Calculated properties

AuPS4 (P-1)
functional: rev-vdW-DF2
cell volume per atom: 25.4 A^3/atom
observed: volume = 26.50 Å³/atom (diffraction)

Sr3Pd2Au2Sn4 (Immm, No. 71)
functional: r2SCAN meta-GGA
4d-projected local density of states at the Fermi level per eV per strontium atom: 0.47
4d-projected local density of states at the Fermi level per eV per palladium atom: 0.33
5d-projected local density of states at the Fermi level per eV per gold atom: 0.076
5s-projected local density of states at the Fermi level per eV per tin atom: 0.043
5p-projected local density of states at the Fermi level per eV per tin atom: 0.60

P42/mnm Ti2N(110) on Fd-3m ZnAl2S4(111)
functional: r²SCAN+rVV10
remark: this method failed a lab check: work of separation
work of interfacial separation: 2.83 J/m²

In2SnSe (I-42d), (111) surface
functional: r²SCAN+rVV10
surface energy γ: 0.58 J/m²

PdCu3Au2 (Cmmm, No. 65)
functional: r2SCAN meta-GGA
Fermi-level density of states: 0.25 per eV per atom

Gd3MgO (100) (Pm-3m, No. 221)
functional: r2SCAN meta-GGA
surface energy γ: 0.96 J/m²

non-crystalline SiOxNy (N/(N+O) = 0.32)
functional: r²SCAN+rVV10
remark: a learned potential made the glass
mass per unit volume: 2.57 g cm⁻³

RbCu3Se2 (P-3m1, No. 164)
functional: r2SCAN meta-GGA
cell volume per atom: 27.1 A^3/atom

CH7N7O4 (Pc, No. 7), -3% biaxial strain in the (001) plane
functional: r²SCAN+D4
remark: doubtful
effective mass of electrons: 5.84 m0

ordered MgGeAs1.5P0.5 (C2, No. 5)
functional: HSE06 hybrid DFT
calculated E_g: 1.83 eV

LaCu2P2 (P-3m1)
functional: r2SCAN meta-GGA
average partial charge on lanthanum by Bader partitioning: 1.59 e
average partial charge on copper by Bader partitioning: 0.26 e
average partial charge on phosphorus by Bader partitioning: -1.06 e

lanthanum nickel dicarbide (LaNiC2) (Amm2, No. 38)
functional: r²SCANh
formation energy per atom: -0.35 eV per atom